Q: What does r²SCAN+rVV10 give for Cs$_2$GeMgTe$_4$(211) surface (space group I$\bar{4}$2m)?
A: The surface energy is 0.3 J/m2.

Q: What does DD-RSH-CAM give for H$_{i}$ in Li$_5$O$_4$Tl (space group P4$_2$/nmc) (remark: further charges may be stable)?
A: The transition level above valence band (+1/0) is 4.01 eV, the transition level below conduction band (+1/0) is 0.87 eV, the transition level above valence band (0/-1) is 4.41 eV and the transition level below conduction band (0/-1) is 0.47 eV.

Q: What does r²SCAN50 give for SeSnTeTl$_2$ (space group P2$_1$/m) (remark: doubtful)?
A: The onset of strong absorption (10 per μm) is 2.878 eV.

Q: What does DFT-r2SCAN give for CePd2Al3In5 (space group Cm) (+3% biaxial strain in the (100) plane, other dimensions held)?
A: The density of states within about 0.4 eV of the Fermi level is 0.435 states/eV per atom, the spin polarisation near the Fermi level is 36.74 % and the largest spin moment on one atom is 1.040 μB.

Q: What does DFT (LDA) give for germanium monosulfide (space group P2$_1$3)?
A: The volume is 19 Å³/atom.
Measurements on GeS (Pnma) find a volume of 20.54 Å³/atom (diffraction).

Task: estimate the DFT-r2SCAN result for MgGaAlO4 (space group P4122).
Answer: powder d 0.00 pm/V and largest d with pump and harmonic polarised alike 0.00 pm/V

Q: What does DFT-r2SCAN give for GeK$_2$PbSe$_4$Sn (space group Cm)?
A: The volume is 30 Å³/atom.

Task: estimate the r²SCAN + SOC result for Ba$_5$O$_2$Sb$_2$ (space group P4/mmm) (remark: The undoped crystal's own electrons and holes change the coefficient by 10 μV/K or more up to 10¹⁸ per cm³ at 600 K and up to 10¹⁹ at 900 K, and the second set's often at heavier doping and lower temperature too. Those values hang on the gap, and on giving electrons and holes the same relaxation time. r2SCAN usually makes a gap too narrow. HSE06 gives these bands a gap of 0.68 eV).
Answer: undoped conductivity over relaxation time (a, 300 K) 0.00011 ×10¹⁸ per Ω m s, undoped conductivity over relaxation time (a, 600 K) 0.025 ×10¹⁸ per Ω m s, undoped conductivity over relaxation time (a, 900 K) 0.19 ×10¹⁸ per Ω m s, undoped conductivity over relaxation time (c, 300 K) 0.00013 ×10¹⁸ per Ω m s, undoped conductivity over relaxation time (c, 600 K) 0.032 ×10¹⁸ per Ω m s and undoped conductivity over relaxation time (c, 900 K) 0.27 ×10¹⁸ per Ω m s

Task: estimate the DFT-r2SCAN result for BaCuCrS3 (space group Cmcm).
Answer: mean electron effective mass 0.91 m_e

Q: What does DFT-r2SCAN give for Bi$_4$Rh$_6$Sr (space group P$\bar{6}$m2)?
A: The nearest neighbours (Rh–Bi) is 2.67 Å and the nearest neighbours (Sr–Bi) is 3.30 Å.

Task: estimate the DFT-r2SCAN result for TmCuAs2 (space group P4/nmm, #129).
Answer: states at the Fermi level 0.19 per eV per atom

Task: estimate the r²SCAN+rVV10 result for BaAg2SnSb2 (space group P-3m1).
Answer: shear modulus 21.6 GPa, Young's modulus 56.5 GPa, Poisson ratio 0.31, density 7.18 g/cm³, hydrostatic bulk modulus 44.0 GPa and universal anisotropy index 1.2

Q: What does DFT-r2SCAN give for CuFeMn$_2$N (space group P4/mmm)?
A: The quadrupole coupling size (N) is 0.329 MHz and the highest NQR line (N) is 0.247 MHz.

Q: What does a hydrogen-like model (on r²SCAN's band mass) give for Mg$_{i}$ in O$_3$SnTa (space group C2) (remark: a hydrogen-like estimate)?
A: The defect's donor level, below the conduction-band bottom is 0.00 eV and the defect's deepest level, from the nearer band edge is 0.00 eV.

Q: What does r²SCAN+rVV10 give for RhSe$_3$Si (space group R$\bar{3}$)?
A: The shear modulus is 23 GPa and the Young's modulus is 59 GPa.

Task: estimate the DFT-r2SCAN result for Ca5CuAg4 (space group P4/mmm).
Answer: shear modulus 16.3 GPa, Young's modulus 43.1 GPa, Poisson ratio 0.32, density 4.73 g/cm³, hydrostatic bulk modulus 40.8 GPa and universal anisotropy index 0.14